Crystal & Symmetry & System & Method & Remark & Result & observed \\
\hline
RbErS2 & R-3m & - & r2SCAN+rVV10 & - & mean Bader charge (Rb) 0.80 e; mean Bader charge (Er) 1.98 e; mean Bader charge (S) -1.39 e & - \\
CaAlAsO & P6₃mc, no. 186 & at a temperature of 300 K & r²SCAN & - & lattice thermal conductivity 9.4 W/(m K); isotopically pure lattice thermal conductivity 9.5 W/(m K); lattice thermal conductivity in 100 nm grains 6.2 W/(m K); lattice thermal diffusivity 5.0 mm²/s; isochoric heat capacity 1.89 MJ/(m³ K); heat capacity weighted anharmonic linewidth percent of frequency 1.2 & - \\
AgCd₂GaS₄ & I-42m, no. 121 & - & r²SCAN & - & largest longitudinal e 0.34 C/m²; largest longitudinal d 6.3 pC/N; largest shear d 12.8 pC/N; size of hydrostatic d 0.0 pC/N; largest longitudinal g 74.9 mV m/N; largest thickness coupling k2 1.4 % & - \\
WMo₃Te₄S₄ & P-6m2, no. 187 & at a temperature of 600 K & r2SCAN+rVV10 & metallic, and in good metals electrons carry most of the heat; the lattice part leaves out scattering by electrons, so may be too high & lattice thermal conductivity within one 100 nm grain (a) 14 W/(m K); lattice thermal conductivity within one 100 nm grain (b) 14 W/(m K); lattice thermal conductivity within one 100 nm grain (c) 0.21 W/(m K) & - \\
amorphous Si50Mg31Ti10Y9 oxynitride with 32% N & - & - & HSE & a learned potential made the glass & theoretical gap with tail states 3.487 eV & - \\
Sc₃NiAl₃Sn₂ & P-62m, no. 189 & - & r²SCAN & - & states at Fermi level with spin-orbit coupling 0.59 per eV per atom & - \\
InGa₄Al & C2/m, no. 12 & - & r²SCAN & - & states at the Fermi level 0.31 per eV per atom & - \\
ErIrSi (001) & Pnma, no. 62 & terminated by Er over Si & r²SCAN & - & tensile surface stress averaged over directions 2.3 N/m & - \\
TaV2Fe3 & P4/mmm & - & r²SCAN & - & magnetisation 0.44 T; spin polarisation at Fermi level 23 % & - \\
SrCaMgSbAs & Cmc2₁, no. 36 & - & r2SCAN+rVV10 and r2SCAN & - & largest shear thickness coupling k2 1.3 %; largest clamped film e31f 0.27 C/m²; largest harvesting figure 0.5 GPa & - \\
Sr₂CrTiO₆ & C2/m, no. 12 & - & HSE & - & theoretical band gap 1.50 eV & - \\
O'3-sodium nickelate & - & - & HSE & - & volume 9.8 Å³/atom & volume 9.98 Å³/atom (diffraction) \\
GeSi₁₀C & P3m1, no. 156 & +0.75% isotropic strain within the (11-20) plane & GGA-PBEsol & - & lowest optical phonon at the zone centre (negative if imaginary) 64.47 cm⁻¹ & - \\
FeTi2(PO4)3 & R-3c & (10-14) surface, ending in O over TiO & r²SCAN & - & moment within spheres of topmost atoms (Ti) 0.63 μB; moment within spheres of topmost atoms (Fe) 3.32 μB & - \\
VFeCoSn & F-43m & - & r²SCAN & - & nearest neighbours (Fe–Sn) 2.60 Å; nearest neighbours (V–Co) 2.60 Å; nearest neighbours (V–Fe) 2.60 Å & - \\
BiP & Pnma & - & HSE06+D3 & - & energy of formation 0.10 eV/atom & - \\
LiCaMoF₆ & P4₂nm, no. 102 & - & r2SCAN+U & - & theoretical band gap 4.83 eV & - \\
AlB₄P₃As₂ & R3m, no. 160 & under an applied pressure of 3 GPa & SG4 & - & lowest optical phonon at the zone centre (negative if imaginary) 75.87 cm⁻¹ & - \\
LaCuGeF & P4/nmm & - & r²SCAN & - & field gradient Vzz (La) 2.53 ×10²¹ V/m²; field gradient's asymmetry (La) 0.00; quadrupole coupling size (La) 12.6 MHz; highest NQR line (La) 2.70 MHz; field gradient Vzz (Cu) 0.28 ×10²¹ V/m²; field gradient's asymmetry (Cu) 0.00 & - \\
AgCuZrTe₃ & C2/m, no. 12 & - & r2SCAN + spin-orbit coupling & The undoped crystal's own electrons and holes change the coefficient by 10 μV/K or more up to 10¹⁸ per cm³ at 300 K, up to 10¹⁹ at 600 K and up to 10²⁰ at 900 K, and the second set's often at heavier doping and lower temperature too. Those values hang on the gap, and on giving electrons and holes the same relaxation time. r2SCAN usually makes a gap too narrow. HSE06 gives these bands a gap of 0.54 eV & undoped conductivity over relaxation time (best conducting, 300 K) 0.033 ×10¹⁸ per Ω m s; undoped conductivity over relaxation time (best conducting, 600 K) 1.1 ×10¹⁸ per Ω m s; undoped conductivity over relaxation time (best conducting, 900 K) 4.0 ×10¹⁸ per Ω m s; undoped conductivity over relaxation time (second, 300 K) 0.0076 ×10¹⁸ per Ω m s; undoped conductivity over relaxation time (second, 600 K) 0.25 ×10¹⁸ per Ω m s; undoped conductivity over relaxation time (second, 900 K) 0.99 ×10¹⁸ per Ω m s & - \\
Sc₂O & P-3m1, no. 164 & - & r²SCAN & - & net moment 0.00 μB/atom & - \\
eta-AuSn₄ & Ccce, no. 68 & iron dissolved at low concentration & r²SCAN & it replaces Au; with a chemical potential of -0.29 eV for the replaced atom & heat of solution from its element 0.50 eV & - \\
Sr₂TeI₂ & R-3m, no. 166 & - & optB88-vdW & - & hole mass (harmonic mean over directions) 0.635 m_e; shear modulus (Hill average) 9.19 GPa; Young's modulus (Hill average) 23.40 GPa; elastic constant C11 36.96 GPa; elastic constant C12 10.42 GPa & - \\
NiCu₂Au & Pmmm, no. 47 & - & r²SCAN & - & plasma frequency 5.77 eV; rms Fermi velocity 6.58 ×10⁵ m/s; resistivity times mean free path 9.98 ×10⁻¹⁶ Ω m²; lowest plasma frequency 5.54 eV; highest plasma frequency 6.19 eV; resistivity times mean free path along best axis 8.93 ×10⁻¹⁶ Ω m² & - \\
C₇H₈N₂O₃S & P-1, no. 2 & - & r2SCAN+rVV10 & - & elastic constant (C11) 18.5 GPa; elastic constant (C12) 16.8 GPa; elastic constant (C13) 9.1 GPa; elastic constant (C22) 65.7 GPa; elastic constant (C23) 14.3 GPa; elastic constant (C33) 30.0 GPa & - \\
HfZrCo₂H₆ & Amm2, no. 38 & - & r²SCAN & - & energy of formation -0.42 eV/atom & - \\
Li₂BaSrAsP & P3m1, no. 156 & - & r²SCAN & - & electron density of states mass 1.6 m_e; effective density of conduction states at 300 K 5.2e+19 per cm³; distance to the next conduction band 0.70 eV; hole mass 0.56 m_e; hole density of states mass 0.99 m_e; effective density of valence states at 300 K 2.5e+19 per cm³ & - \\
CaAg2 & Imma & +1.5% biaxial strain in the (010) plane & r2SCAN+D3(BJ)-ATM & - & density of states within about 0.2 eV of the Fermi level 0.350 states/eV per atom; energy relative to the unstrained cell 3.851 meV/atom; mean in-plane stress, positive in tension 1.754 GPa & - \\
C₁₁H₁₁CdNO₅ & P-1, no. 2 & - & r2SCAN+rVV10 & - & electrons per atom (filled shells, C 2p) 2.6; band centre from the valence band top (filled shells, C 2p) -4.61 eV; electrons per atom (filled shells, O 2p) 4.8; band centre from the valence band top (filled shells, O 2p) -2.91 eV & - \\
KNa₂Pu₂O₇ & Cmcm, no. 63 & - & r²SCAN & - & net moment 0.42 μB/atom & - \\
MgRh₄B₄ & P4₂/nmc, no. 137 & - & r²SCAN & - & states at the Fermi level 0.25 per eV per atom & - \\
Zr₂TiZn₃ (101) & P4/mmm, no. 123 & film thickness 6.1 Å & HISS & - & work function 3.72 eV & - \\